Computed values

Task: estimate the r²SCAN result for Y₄RhAg₃ (#123).
Answer: modulus of rigidity (G) 28.9 GPa, elastic modulus 77.5 GPa, Poisson's ratio 0.34, calculated density 7.12 g cm⁻³, B 80.6 GPa and AU 0.03

Task: estimate the r²SCAN result for aluminum vanadate (AlVO₄) (#2).
Answer: modulus of rigidity (G) 60 GPa and elastic modulus 155 GPa

Task: estimate the r2SCAN+rVV10 result for rock-salt LiBr (Fm-3m).
Answer: modulus of rigidity (G) 20 GPa and elastic modulus 49 GPa
When it is measured, the shear modulus is 15.06 GPa (rock salt, 295 K, Hill average of single-crystal elastic constants, ultrasonic pulse) and the Young's modulus is 37.67 GPa (NaCl structure, polycrystal, 298 K, Voigt-Reuss-Hill average of single-crystal constants, from single-crystal elastic constants).

Q: What does r²SCAN give for ScFeGa₅ (#123)?
A: The modulus of rigidity (G) is 55.4 GPa, the elastic modulus is 138 GPa, the Poisson's ratio is 0.25, the calculated density is 6.58 g cm⁻³, the B is 91.6 GPa and the AU is 0.31.

Q: What does r²SCAN give for Nb2Pd3Se8 (Pbam)?
A: The modulus of rigidity (G) is 17.3 GPa, the elastic modulus is 42.2 GPa, the Poisson's ratio is 0.22, the calculated density is 6.19 g cm⁻³, the B is 21.8 GPa and the AU is 2.2.

Task: estimate the r2SCAN+U result for CaYV₂O₆ (#4).
Answer: modulus of rigidity (G) 97.4 GPa, elastic modulus 249 GPa, Poisson's ratio 0.28, calculated density 4.92 g cm⁻³, B 187 GPa and AU 0.13

Q: What does r²SCAN give for TbAgSn (#186)?
A: The modulus of rigidity (G) is 46.1 GPa, the elastic modulus is 116 GPa, the Poisson's ratio is 0.26, the calculated density is 8.96 g cm⁻³, the B is 77.6 GPa and the AU is 0.17.

Q: What does r²SCAN give for δ-AuSn (#194)?
A: The modulus of rigidity (G) is 23 GPa and the elastic modulus is 64 GPa.
When it is measured, the Young's modulus is 87 GPa (nanoindentation).

Q: What does r²SCAN give for BaHfV₂O₈ (#164)?
A: The modulus of rigidity (G) is 31.2 GPa, the elastic modulus is 81.6 GPa, the Poisson's ratio is 0.31, the calculated density is 4.55 g cm⁻³, the B is 69.2 GPa and the AU is 0.89.

Task: estimate the PBEsol result for BaRhSb₂ (#63).
Answer: modulus of rigidity (G) 31 GPa and elastic modulus 82 GPa

Task: estimate the r²SCAN result for TiNb₂C₃ (#164).
Answer: modulus of rigidity (G) 211 GPa and elastic modulus 512 GPa

Task: estimate the r²SCAN result for CrAu₄ (#87).
Answer: modulus of rigidity (G) 37.2 GPa, elastic modulus 103 GPa, Poisson's ratio 0.38, calculated density 16.3 g cm⁻³, B 144 GPa and AU 0.55

Q: What does r2SCAN+U give for SrV2O(PO4)2 (Pnma)?
A: The modulus of rigidity (G) is 45.2 GPa, the elastic modulus is 118 GPa, the Poisson's ratio is 0.30, the calculated density is 3.73 g cm⁻³, the B is 91.8 GPa and the AU is 1.4.

Q: What does r²SCAN give for SrMg₃SnN₄ (#8)?
A: The modulus of rigidity (G) is 54.8 GPa, the elastic modulus is 140 GPa, the Poisson's ratio is 0.28, the calculated density is 4.38 g cm⁻³, the B is 106 GPa and the AU is 0.60.

Task: estimate the r²SCAN result for Pt₆Ga₈Si (#148).
Answer: modulus of rigidity (G) 46.0 GPa, elastic modulus 126 GPa, Poisson's ratio 0.37, calculated density 12 g cm⁻³, B 155 GPa and AU 0.12

Task: estimate the r²SCAN result for HfPt₉Ga₂ (#123).
Answer: modulus of rigidity (G) 83.2 GPa, elastic modulus 224 GPa, Poisson's ratio 0.34, calculated density 18.7 g cm⁻³, B 239 GPa and AU 0.19

Q: What does r²SCAN give for LaMg2P2 (P-3m1)?
A: The modulus of rigidity (G) is 48.7 GPa, the elastic modulus is 120 GPa, the Poisson's ratio is 0.23, the calculated density is 3.71 g cm⁻³, the B is 73.3 GPa and the AU is 0.26.

Q: What does r2SCAN+rVV10 give for Mn₂TiSe₆ (#164)?
A: The modulus of rigidity (G) is 21 GPa and the elastic modulus is 53 GPa.

Task: estimate the r²SCAN result for Y₂Ag₆O₂Br₇Cl (#99).
Answer: modulus of rigidity (G) 14 GPa and elastic modulus 38 GPa

Task: estimate the r²SCAN result for Ba₂InRuO₆ (#225).
Answer: modulus of rigidity (G) 86.5 GPa, elastic modulus 219 GPa, Poisson's ratio 0.27, calculated density 7.02 g cm⁻³, B 156 GPa and AU 0.01

Task: estimate the r2SCAN+rVV10 result for Cu₂CdSiTe₂Se₂ (#42).
Answer: modulus of rigidity (G) 24.0 GPa, elastic modulus 63.9 GPa, Poisson's ratio 0.33, calculated density 5.71 g cm⁻³, B 62.1 GPa and AU 0.87

Q: What does r²SCAN give for Ag₂MgGeTe₄ (#31)?
A: The modulus of rigidity (G) is 14 GPa and the elastic modulus is 37 GPa.

Task: estimate the r2SCAN+rVV10 result for minyulite (KAl₂(PO₄)₂F·4H₂O).
Answer: modulus of rigidity (G) 37.9 GPa, elastic modulus 94.2 GPa, Poisson's ratio 0.24, calculated density 2.53 g cm⁻³, B 59.9 GPa and AU 0.42
Experiment gives KAl2(PO4)2F·4H2O (Pba2) a density of 2.44 g/cm³ (orthorhombic).

Q: What does r2SCAN+rVV10 give for BiInS2 (P21/m)?
A: The modulus of rigidity (G) is 15.8 GPa, the elastic modulus is 42.7 GPa, the Poisson's ratio is 0.35, the calculated density is 6.10 g cm⁻³, the B is 43.8 GPa and the AU is 9.0.